By experiment, one obtains for Li3Hg (BiF3 type (D03), Fm-3m, Z = 4) a cell volume V of 282 Å³.
Measurements on TlMo6O17 (P-3m1, Z = 1) yield a cell volume V of 375 Å³.
Measurements on La6Mg23C (Fm-3m, 120 atoms per cell, 298 K, diffraction) yield a cell volume V of 3120 Å³.
Measurements on MnPbS2O8 (P43212, Z = 4, diffraction) yield a cell volume V of 627 Å³.
By experiment, one obtains for InP (zincblende, F-43m, Z = 4, 77 K) a cell volume V of 202 Å³.
By experiment, one obtains for BaAl2Te4 (P4/nbm, 14 atoms per cell, diffraction) a cell volume V of 487 Å³.
Measurements on TiBr3 (R-3, hexagonal axes, Z = 6, diffraction) yield a cell volume V of 677 Å³.
By experiment, one obtains for MnFe2O4 (spinel, Fd-3m, 56 atoms per cell, coexisting with wustite, quenched from 1000 C) a cell volume V of 617 Å³.
By experiment, one obtains for FeIn2S4 (spinel, Fd-3m, Z = 8) a cell volume V of 1200 Å³.
Measurements on HoCuSi (P63/mmc, 6 atoms per cell, diffraction) yield a cell volume V of 109 Å³.
Measurements on Cs2NaMoCl6 (Fm-3m, 40 atoms per cell, single crystal, single-crystal X-ray diffraction) yield a cell volume V of 1130 Å³.
By experiment, one obtains for BaTiO3 (R3m, hexagonal axes, 15 atoms per cell, diffraction) a cell volume V of 192 Å³.